Calculated properties

* Ag5Hg2O6 in C2/m: r²SCAN net magnetization 0.10 μ_B/atom
* NaYSe2 in Fd-3m: GGA-PBE formation energy -1.72 eV/atom
* Hf2Re in I4/mmm, wavelength: 800, thickness: 10: PBEsol, from the optical spectrum free-carrier plasma frequency ω_p 4.59 eV
* DyTl in Pm-3m: PBEsol, Reuss's bound at 300 K B_R (300 K, PBEsol) 60 GPa
* LiAlPH in P3m1, (0001) surface: r2SCAN+rVV10 (remark: perhaps lowered by a distortion) surface energy σ 0.55 J m-2
* TiWRuC in P-6m2: GGA-PBEsol lowest ω_opt(Γ) (< 0 if imaginary) 56.51 cm^-1
* ordered GeS0.25Se0.25Te0.5 in Pm: r2SCAN+rVV10 formation energy -0.11 eV/atom
* TlAlO2 in Pna21: r²SCAN volume per atom 15.1 Å³/atom [observed: TlAlO2 (R-3m): volume = 14.90 Å³/atom (diffraction)]
* ordered CsI0.8Br0.2 in R-3m: DD-RSH-CAM with spin-orbit coupling theoretical DD-RSH-CAM direct–fundamental gap difference E_g,dir − E_g 0.00 eV
* ThNF in R-3m: r²SCAN high-frequency dielectric constant 4.94
* SrVO3F in Pnma: r²SCAN highest Γ-point phonon frequency without LO–TO splitting 948 cm^-1
* ZrTi2Ru in P4/nmm: r²SCAN density ρ 6.89 g/cm^3, decomposition energy ΔE_d (compound minus competing phases) 38 meV/atom, atomisation energy per atom 5.72 eV/atom, N(E_F) 0.85 per eV per atom
* InGeS in R-3m: r2SCAN+rVV10 electron DOS mass 0.10 m0, lightest principal electron mass 0.08 m0, electron effective mass in the heaviest direction 0.12 m0, splitting between the lowest and next conduction bands at the conduction band minimum 1.25 eV, hole density-of-states effective mass 0.63 m0, hole effective mass in the lightest direction 0.11 m0
* MnF4 in P-1: r2SCAN+U volume per atom 11.7 Å³/atom
* Zr4RuCu in I422: GGA-PBEsol formation energy -0.25 eV/atom
* PbMnFe4O8 in P31m: r2SCAN+U maximum atomic magnetic moment μ_max 4.18 μ_B